First-principles data

formula & space group & system & method & remark & result & experiment \\
\hline
Sr$_{6}$Bi$_{3}$Sb & P2$_{1}$/c, no. 14 & - & r2SCAN+rVV10 & - & hole eff. mass (12° from c) 0.68 mₑ; hole effective mass along the b axis 1.9 mₑ; hole effective mass at 12 degrees from the direction perpendicular to the bc plane 2.7 mₑ & - \\
B2 NiMn & Pm-3m & +1.5% uniaxial strain along [001] & LAK & - & mean atomic volume 13.3 Å³ per atom & unstrained NiMn (Pm-3m): volume 13.23 Å³/atom (diffraction) \\
CaCo4O8 & C2/m & - & r2SCAN+U & - & AFM ordering temperature (T$_{N}$) 51 K; magnetic transition temperature (MFA) 106 K; Θ$_{CW}$ -57 K; magnon bandwidth 64 meV; highest magnon speed 21 km s⁻¹; minimum spin-wave velocity 2.0 km s⁻¹ & - \\
HfTi$_{3}$N$_{4}$ & Cmmm, no. 65 & - & PBEsol+DMFT at 600 K, paramagnetic & - & ratio of the DMFT effective mass to the band mass 1.21; coefficient of the T-linear electronic heat capacity per formula unit in DMFT 9.5 mJ/(mol K²); instantaneous local moment (DFT+DMFT) 1.447 Bohr magnetons; DMFT persistent local moment 0.12 Bohr magnetons; E$_{g}$ (DMFT, paramagnetic) 0.0 eV & - \\
pentafluorophenylsilver & Cmcm, no. 63 & B substituting for C (BC) (site 1 of 4), 8.33% B-doped & rev-vdW-DF2 & doubtful: the moment doesn't fit the electron count, so bands are partly filled on this k-mesh & net spin magnetisation per cell 0.859 Bohr magnetons; maximum site-projected spin moment 0.131 Bohr magnetons & - \\
Nb2Ni3Cu & P63/mmc & - & r2SCAN & - & average partial charge on niobium by Bader partitioning 0.94 e; average partial charge on nickel by Bader partitioning -0.50 e; average partial charge on copper by Bader partitioning -0.39 e & - \\
RbIrTe$_{2}$ & P6$_{3}$/mmc, no. 194 & - & PBEsol & - & effective mass of electrons 0.23 mₑ & - \\
filled β-Mn-type Mo$_{3}$Rh$_{2}$N & - & - & r2SCAN & - & PDOS(E$_{F}$) of molybdenum 4d orbitals per eV per atom of Mo 1.09; PDOS(E$_{F}$) of rhodium 4d orbitals per eV per atom of Rh 1.05; PDOS(E$_{F}$) of nitrogen 2p orbitals per eV per atom of N 0.15 & - \\
BL La$_{2}$TeI$_{2}$ & - & - & r2SCAN+rVV10 & this method failed a lab check: normal stiffness & interfacial normal stiffness 28.5 GPa/nm & - \\
olivine-type NaSmGeO$_{4}$ & - & - & HSE06 & 4f levels left out & theoretical bandgap 5.38 eV & - \\
Nb$_{5}$Ru$_{6}$Sb & Immm, no. 71 & - & r2SCAN & - & small-sphere absorption in water over the 400–700 nm range 7.0 μm²/μm³; small-sphere absorption in water over the 700–1350 nm range 2.8 μm²/μm³ & - \\
RbSc(SeO$_{4}$)$_{2}$ & P$\bar{3}$, no. 147 & - & r2SCAN & - & E$_{hull}$ 0.0 meV atom⁻¹; cohesive energy E$_{c}$ 4.37 eV/atom; mass density 3.49 g cm⁻³ & - \\
YTaPb & P4/nmm, no. 129 & at the lattice parameters of YTaGe & LDA & - & theoretical bandgap 0.00 eV & - \\
As$_{2}$TeSe$_{2}$ & P2$_{1}$/c, no. 14 & - & r2SCAN+rVV10 & - & formation energy per atom -0.08 eV/atom & - \\
HfRuRhGa & F-43m & - & r2SCAN & - & intensity reflection coefficient at 450 nm 40 %; intensity reflection coefficient at 550 nm 49 %; intensity reflection coefficient at 633 nm 51 %; intensity reflection coefficient at 650 nm 51 % & - \\
TlBrCl & Fmm2 & (100) surface & r2SCAN+rVV10 & - & surface energy 0.13 J/m² & - \\